Ag₂CdPuO₆ (R3̄, no. 148) | r²SCAN | volume 13.5 Å³/atom
Pb7SnSe8 (Fm-3m), +1% biaxial strain in the (001) plane | r2SCAN-L | volume 30.0 Å³/atom
CsNa₂SbSe₄ (I4̄2m, no. 121) | mBEEF | volume 35.1 Å³/atom
cubic perovskite RbHgF3 (Pm-3m) | r²SCAN | volume 18.7 Å³/atom; vs lab value: volume 17.86 Å³/atom (diffraction)